{"formula": "potassium yttrium titanium oxide KYTiO4", "sg": "Pbcm", "xc": "DFT (r2SCAN)", "mean electron effective mass [m_e]": 0.92}
{"formula": "yttrium osmium boride Y2OsB6", "sg": "Pbam", "xc": "DFT (r2SCAN)", "calculated band gap with spin-orbit coupling [eV]": 0.00}
{"formula": "intermetallic Mg4Ag3Ga", "sg": "P4/mmm", "xc": "hybrid DFT (HSE06)", "density of states within about 0.2 eV of the Fermi level [states/eV per atom]": 0.266}
{"formula": "Bi2O4Se2", "sg": "P21", "xc": "r2SCAN+rVV10", "calculated band gap [eV]": 1.39}
{"formula": "zirconium bismuth telluride Zr3BiTe", "sg": "P4/nmm", "xc": "r2SCAN+rVV10", "bulk modulus [GPa]": 46}
{"formula": "copper nickel selenide CuNi4Se5", "sg": "Pnma", "xc": "r2SCAN+rVV10", "volume [Å³/atom]": 16.5}
{"formula": "CdBeTe2", "sg": "Pna21", "xc": "r2SCAN+rVV10 shifted to the HSE06 gap", "refractive index at 589 nm (along a)": 2.83, "refractive index at 589 nm (along b)": 2.91, "refractive index at 589 nm (along c)": 2.90}
{"formula": "potassium rubidium silver antimonide K3RbAg2Sb2", "sg": "Pm", "xc": "DFT-PBEsol", "volume [Å³/atom]": 34.0}
{"formula": "HfTaCo4", "sg": "F-43m", "xc": "DFT (r2SCAN)", "absorption of a small sphere in water (400 to 700 nm) [μm²/μm³]": 11, "absorption of a small sphere in water (700 to 1350 nm) [μm²/μm³]": 3.4}
{"formula": "Ba/H-terminated diamond(001)", "xc": "r2SCAN with HSE06 band edges", "remark": "this method failed its lab check", "electron barrier [eV]": 3.42, "hole barrier [eV]": 1.88}
{"formula": "InTlP2Se6", "sg": "P-1", "case": "on the r2SCAN+rVV10 structure", "xc": "hybrid DFT (HSE06)", "remark": "it relaxed far from the starting structure", "calculated least direct gap [eV]": 2.35}
{"formula": "intermetallic Cu2IrIn", "sg": "P4/mmm", "xc": "DFT (r2SCAN)", "resistivity times mean free path along worst axis [×10⁻¹⁶ Ω m²]": 25.1}
{"formula": "intermetallic YMgIr2Ga2", "sg": "P-3m1", "xc": "DFT (r2SCAN)", "states at the Fermi level per eV per atom of its element (Y 4d)": 0.24, "states at the Fermi level per eV per atom of its element (Ir 5d)": 0.23, "states at the Fermi level per eV per atom of its element (Ga 4s)": 0.032, "states at the Fermi level per eV per atom of its element (Ga 4p)": 0.18}
{"formula": "calcium copper germanide CaCu2Ge2", "sg": "I4/mmm", "case": "holes", "xc": "r2SCAN+SOC", "remark": "The undoped crystal's own electrons and holes change the coefficient by 10 μV/K or more up to 10²¹ per cm³ at 300 K, up to 10²¹ at 600 K and up to 10²¹ at 900 K, and the second set's often at heavier doping and lower temperature too. Those values hang on the overlap, and on giving electrons and holes the same relaxation time. r2SCAN can close a real gap", "Seebeck coefficient at 300 K (doping 1e+18 per cm³) [μV/K]": 2, "Seebeck coefficient at 300 K (doping 1e+19 per cm³) [μV/K]": 2, "Seebeck coefficient at 300 K (doping 1e+20 per cm³) [μV/K]": 2, "Seebeck coefficient at 300 K (doping 1e+21 per cm³) [μV/K]": 1}
{"formula": "NaBr·2H2O", "sg": "P21/c", "case": "holes", "xc": "HSE06+SOC", "remark": "The holes are so heavy that they may hop rather than move in bands, which the calculation assumes", "Seebeck coefficient at 300 K (doping 1e+18 per cm³) [μV/K]": 739, "Seebeck coefficient at 300 K (doping 1e+19 per cm³) [μV/K]": 540, "Seebeck coefficient at 300 K (doping 1e+20 per cm³) [μV/K]": 342, "Seebeck coefficient at 300 K (doping 1e+21 per cm³) [μV/K]": 146}
{"formula": "InLaOSe2", "sg": "P4/nmm", "xc": "hybrid DFT (HSE06)", "calculated smallest direct gap [eV]": 1.837}
{"formula": "CaAu3Ge", "sg": "P4/nmm", "xc": "DFT (r2SCAN)", "states at the Fermi level per eV per atom of its element (Ca 3d)": 0.43, "states at the Fermi level per eV per atom of its element (Au 5d)": 0.081, "states at the Fermi level per eV per atom of its element (Ge 4s)": 0.089, "states at the Fermi level per eV per atom of its element (Ge 4p)": 0.32}
{"formula": "Ba3MgTa2O9", "sg": "P-3m1", "xc": "DFT (r2SCAN)", "volume [Å³/atom]": 13.7, "expt.": "volume 13.65 Å³/atom (diffraction)"}
{"formula": "intermetallic ScTaCo2Bi2 (100) surface", "sg": "Pmn21", "case": "6.4 Å film", "xc": "hybrid DFT (HSE06)", "calculated band gap [eV]": 0.46}
{"formula": "Sr3MgIrO6", "sg": "R-3c", "xc": "DFT (r2SCAN)", "rms displacement at 298 K (O, c) [Å]": 0.082, "rms displacement at 298 K (O, perpendicular to c) [Å]": 0.085}
{"formula": "lanthanum platinum tin germanide La2Pt4Sn3Ge", "sg": "P-4m2", "xc": "DFT (r2SCAN)", "interband ε2 (3 eV)": 8.9, "interband ε2 (5 eV)": 7.6}
{"formula": "ordered RbI0.2Br0.8", "sg": "Immm", "xc": "r2SCAN+rVV10", "distance to the next valence band [eV]": 0.00}
{"formula": "cesium potassium sodium sulfide CsKNa2S2", "sg": "P4mm", "xc": "PET-OMAD-S+D3(BJ) (machine-learned potential)", "lowest optical phonon at the zone centre (negative if imaginary) [cm⁻¹]": 75.93, "mean lattice thermal conductivity at 300 K [W/(m K)]": 1.180, "lattice thermal conductivity across the c axis at 300 K [W/(m K)]": 1.391, "lattice thermal conductivity along the c axis at 300 K [W/(m K)]": 0.758, "mean lattice thermal conductivity at 300 K with a single isotope of each element [W/(m K)]": 1.181}
{"formula": "rubidium cobalt beryllium hydride Rb2CoBeH6", "sg": "P-3m1", "xc": "DFT (r2SCAN)", "magnetisation [T]": 0.092, "spin polarisation at Fermi level [%]": 100}
{"formula": "6H-perovskite Ru2ZnBa3O9", "xc": "DFT (r2SCAN)", "mean electron effective mass [m_e]": 3.60}
{"formula": "intermetallic NbFeRuIr", "sg": "Pmmm", "xc": "DFT (r2SCAN)", "states at the Fermi level [per eV per atom]": 0.58}
{"formula": "iridium molybdenum telluride IrMo3Te5", "sg": "P-1", "xc": "DFT (r2SCAN)", "density [g/cm³]": 7.31, "energy above competing phases [meV/atom]": 0, "cohesive energy [eV/atom]": 4.24, "states at Fermi level [per eV per atom]": 0.26}
{"formula": "intermetallic MgPdAgZn", "sg": "F-43m", "xc": "DFT (r2SCAN)", "permittivity at 633 nm (ε1)": -14, "permittivity at 633 nm (ε2)": 1.6}
{"formula": "Ga2Ag2SeSTe2", "sg": "C2", "xc": "r2SCAN+SOC", "mean electron effective mass [m_e]": 0.11}
{"formula": "rubidium barium cobalt hydride RbBaCoH6", "sg": "F-43m", "xc": "DFT (r2SCAN)", "field gradient Vzz (Rb) [×10²¹ V/m²]": 0.00, "field gradient Vzz (Ba) [×10²¹ V/m²]": 0.00, "field gradient Vzz (Co) [×10²¹ V/m²]": 0.00, "field gradient Vzz (H) [×10²¹ V/m²]": 0.98, "field gradient's asymmetry (H)": 0.08, "quadrupole coupling size (H) [MHz]": 0.068}
{"formula": "intermetallic AgPd2Zn", "sg": "Fm-3m", "case": "started as Fm-3m", "xc": "DFT (r2SCAN)", "density of states within about 0.2 eV of the Fermi level [states/eV per atom]": 0.192, "mean Fermi velocity [10⁵ m/s]": 9.509, "shear modulus (Hill average) [GPa]": 25.99, "Young's modulus (Hill average) [GPa]": 73.66, "elastic constant C11 [GPa]": 156.7, "elastic constant C12 [GPa]": 143.6}
{"formula": "manganese ruthenium phosphide MnRuP4", "sg": "P2/m", "xc": "hybrid DFT (HSE06)", "volume [Å³/atom]": 13.7}